DFT results

Calculations on In2NiSr6 (Immm, No. 71) with DFT (r2SCAN) yield a volume per atom of 38.2 Å³/atom. Calculations on GaGeLa (P-3m1, No. 164) with DFT (r2SCAN) yield a volume per atom of 23.7 Å³/atom. Calculations on PtSi3Th2 (C2221, No. 20) with DFT (r2SCAN) yield a volume per atom of 20.9 Å³/atom. Calculations on PSr (P-62m, No. 189) with DFT (LDA) yield a volume per atom of 26.6 Å³/atom. As measured, it has a volume of 28.14 Å³/atom (diffraction). Calculations on AsRhTi (Pnma, No. 62) with r2SCAN+rVV10 yield a volume per atom of 14.8 Å³/atom. In the lab, AsRhTi (Pnma) shows a volume of 14.88 Å³/atom (diffraction). Calculations on boron nitride (F-43m, No. 216) (under 4 GPa) with PET-OMAD-S (machine-learned potential) yield a volume per atom of 5.8 Å³/atom. In experiments on BN (F-43m) at ambient pressure, the volume is 5.91 Å³/atom (diffraction). Calculations on AgSn (P-3m1, No. 164) with DFT-PBEsol yield a volume per atom of 21.4 Å³/atom. Calculations on TaTiC2 (P4/mmm) with DFT (r2SCAN) yield a volume per atom of 10.7 Å³/atom. With DFT-PBEsol, we obtain for fluorite cadmium fluoride (Fm-3m, No. 225) (under 5 GPa) a volume per atom of 12.6 Å³/atom. Experimentally, CdF2 (Fm-3m) at ambient pressure has a volume of 13.03 Å³/atom (diffraction). Calculations on Ge4Se3Te (Pm, No. 6) with r2SCAN+rVV10 yield a volume per atom of 24.8 Å³/atom. Calculations on MnGeTe2 (I41/amd) with r2SCAN+rVV10 yield a volume per atom of 25.2 Å³/atom. With DFT-PBEsol, we obtain for rhombohedral Sb (R-3m) (-0.5% uniaxial strain along [1-100]) a volume per atom of 29.8 Å³/atom. When unstrained Sb (R-3m) is measured, the volume is 29.99 Å³/atom (78 K, diffraction). With DFT-PBEsol, we obtain for GaInN2 (R3m) a volume per atom of 13.4 Å³/atom. Calculations on hexagonal indium nitride (under 3 GPa) with DFT-PBEsol yield a volume per atom of 15.1 Å³/atom. In the lab, InN (P63mc) at ambient pressure shows a volume of 15.39 Å³/atom (diffraction). With DFT-PBEsol, we obtain for CMoSiW (P3m1, No. 156) a volume per atom of 12.3 Å³/atom. With DFT (r2SCAN), we obtain for Cr2CuMn2Se6 (R-3, No. 148) a volume per atom of 19.7 Å³/atom. With DFT (r2SCAN), we obtain for Cs4BeSeF4 (P3m1) a volume per atom of 27.0 Å³/atom. Calculations on SnP3 (R-3m) with DFT-PBEsol yield a volume per atom of 20.2 Å³/atom. In the lab, it shows a volume of 20.65 Å³/atom (diffraction). Calculations on AuGa8 (I4/mmm) with DFT-PBEsol yield a volume per atom of 17.4 Å³/atom. With DFT-PBE, we obtain for B2 nickel monoaluminide a volume per atom of 12.1 Å³/atom. Experimentally, it has a volume of 11.96 Å³/atom (diffraction). With DFT (r2SCAN), we obtain for CaNiF6 (R-3) a volume per atom of 11.0 Å³/atom. Calculations on zinc-blende ZnSe (F-43m, No. 216) with DFT-PBE yield a volume per atom of 23.5 Å³/atom. In the lab, it shows a volume of 22.76 Å³/atom (diffraction). With DFT-PBEsol, we obtain for α-Sn (Fd-3m) a volume per atom of 34.8 Å³/atom. In experiments on Sn (Fd-3m), the volume is 34.19 Å³/atom (diffraction). Calculations on calcium pentafluoroaluminate (C2221, No. 20) with DFT-PBE yield a volume per atom of 14.5 Å³/atom. In experiments on CaAlF5 (C2/c), the volume is 13.09 Å³/atom (diffraction). With DFT (r2SCAN), we obtain for LiScPd3 (Cmmm) a volume per atom of 15.3 Å³/atom. With DFT-PBE, we obtain for CrF6Ga (R-3, No. 148) a volume per atom of 12.5 Å³/atom. Calculations on FeGe2LaRu (I-4m2, No. 119) with DFT (r2SCAN) yield a volume per atom of 18.4 Å³/atom. Calculations on Cs2NaLuF6 (Fm-3m) with hybrid DFT (HSE06) yield a volume per atom of 18.6 Å³/atom. With DFT-PBEsol, we obtain for CsRbSe (P4/nmm, No. 129) (superlattice with 1/1 periodicity) a volume per atom of 44.7 Å³/atom. With DFT (r2SCAN), we obtain for BaCuHZn (P4/nmm, No. 129) a volume per atom of 21.7 Å³/atom. With SevenNet-0 (machine-learned potential), we obtain for antifluorite rubidium sulfide (Fm-3m, No. 225) a volume per atom of 40.1 Å³/atom. When it is measured, the volume is 37.31 Å³/atom (diffraction). With DFT (r2SCAN), we obtain for ScZrAl2 (Amm2) a volume per atom of 19.8 Å³/atom.